Formula  Space group  System  experiment  Method  Remark  Result
CsK2Sn2Br7  Imm2  -  -  r2SCAN+rVV10  -  electrons per atom (filled shells, Cs 5p) 6.0; band centre from the valence band top (filled shells, Cs 5p) -7.93 eV; electrons per atom (filled shells, K 3p) 6.0; band centre from the valence band top (filled shells, K 3p) -12.97 eV; electrons per atom (filled shells, Sn 5s) 1.9; band centre from the valence band top (filled shells, Sn 5s) -5.44 eV
orthorhombic perovskite calcium titanium oxide  -  -  electronic permittivity 5.7 (single crystal, infrared reflectivity fit), refractive index 2.38 (perovskite, at 589 nm, single value), size of the birefringence 0.002 (perovskite, orthorhombic, single crystal, at 589 nm)  HSE06 hybrid DFT  -  electronic permittivity 5.01; refractive index 2.24; birefringence 0.008; reflectance below the gap 0.146; electronic polarisability 7.61 Å³ per formula unit
pentacopper silicide(11-21) surface  P-62m  -  -  r2SCAN+rVV10  -  surface energy 1.77 J/m²
BaMn2O3(010) surface  Immm  outermost layer BaMn2O3, subsurface BaMn2O3  -  r2SCAN+U  -  moment within spheres of topmost atoms (Mn) 3.96 μB
calcium magnesium disilicate  C2/c  N-on-O substitution (N(O)), site 8f at 0.15 0.49 0.43, in the growth that favours it most  -  r2SCAN with HSE06 band edges  -  formation energy with Fermi level in mid gap 1.73 eV
Hf2FePd9  P-3m1  -  -  HISS  not the ground state  volume 15.3 Å³ per atom
InGaAlSb3  Imm2  -  -  GW (G0W0 from r2SCAN)  -  theoretical least direct gap 0.98 eV; quasiparticle weight at valence top 0.77; quasiparticle weight at conduction bottom 0.78; theoretical band gap with spin-orbit coupling 0.77 eV; theoretical least direct gap with spin-orbit coupling 0.77 eV
Sn4OS3  Pmn21  -  -  r2SCAN+rVV10  -  shear modulus 13.9 GPa; Young's modulus 35.3 GPa; Poisson ratio 0.27; density 4.89 g/cm³; hydrostatic bulk modulus 22.0 GPa; universal anisotropy index 2.3
Mg2IrSi  P63/mmc  -  -  r2SCAN meta-GGA  -  formation energy -0.64 eV per atom
TlMnP3O9  Pnma  -  -  r2SCAN+U  -  mean Bader basin volume (Tl) 30.5 Å³; mean Bader basin volume (Mn) 10.0 Å³; mean Bader basin volume (P) 3.0 Å³; mean Bader basin volume (O) 16.5 Å³
Pd8Cu  I4/mmm  -  -  r2SCAN meta-GGA  -  permittivity at 633 nm (ε1) -17; permittivity at 633 nm (ε2) 19
Rb2Sc2As2O  I4/mmm  -  -  r2SCAN+rVV10  -  theoretical band gap 0.23 eV
NiMoO(PO4)2  Pnma  -  -  r2SCAN+U  -  effective density of valence states at 300 K 2.8e+20 per cm³; distance to the next valence band of its spin 0.00 eV; distance to the valence top of the other spin 0.20 eV
Sr2NpTiO6  C2/m  -  -  r2SCAN meta-GGA  -  nearest neighbours (Ti–O) 1.98 Å; nearest neighbours (Np–O) 2.21 Å; nearest neighbours (Sr–O) 2.52 Å
Sc3Rh3P2S  P-62m  -  -  r2SCAN meta-GGA  -  density 6.53 g/cm³; cohesive energy 5.57 eV/atom; states at Fermi level 0.259 per eV per atom
Pt2Si  I4/mmm  -  -  r2SCAN meta-GGA  -  shear strain at the peak stress 25 %; ideal shear strength of the (001) planes along a 9.84 GPa
CoxMg1−xCrO4 (x = 0.25)  Cmcm  disordered solid solution  -  r2SCAN+U  -  mixing energy 0.1 meV/atom; interaction parameter 0.003 eV per shared site; net spin moment 0.00 μB/atom; density 3.43 g/cm³; volume above Vegard's law -0.1 %
Ti3Pt4As4  I-42m  -  -  r2SCAN shifted to the HSE06 gap  -  theoretical onset above band gap 0.43 eV; onset of direct absorption at 10 per μm 2.04 eV; direct absorption at 589 nm 13 per μm; efficiency of an ideal solar cell 0.5 μm thick by direct absorption 19.3 %
I4/mmm Bi2O2Se(103) on Cmc21 Sr2Nb2O7(010)  -  -  -  r2SCAN+rVV10 with HSE06 band edges  -  valence offset (film less substrate) 2.42 eV
chalcopyrite BeSiAs2  -  As-site vacancy (V(As)), in the growth that favours it most  -  r2SCAN with HSE06 band edges  -  formation energy with Fermi level at valence band top (charge +1) 2.15 eV; formation energy with Fermi level at valence band top (charge 0) 2.79 eV; formation energy with Fermi level at valence band top (charge -1) 4.09 eV
BaP4Te2  Pnma  S-on-P substitution (S(P)), site 4c at 0.1 0.25 0.67  -  DD-RSH-CAM  -  transition level above valence band (+1/-1) 1.04 eV; transition level below conduction band (+1/-1) 0.68 eV
Rb2BaPt2(CN)8  P4/mmm  -  -  r2SCAN meta-GGA  -  r2SCAN gap without the coupling 2.01 eV
MgHfN2  I41/amd  Ce-on-Mg substitution (Ce(Mg)), in the growth that favours it most  -  r2SCAN with HSE06 band edges  -  formation energy with Fermi level in mid gap -0.25 eV
Ca2PdAl3  R-3m  -  -  r2SCAN meta-GGA  -  resistivity times mean free path along worst axis 15.1 ×10⁻¹⁶ Ω m²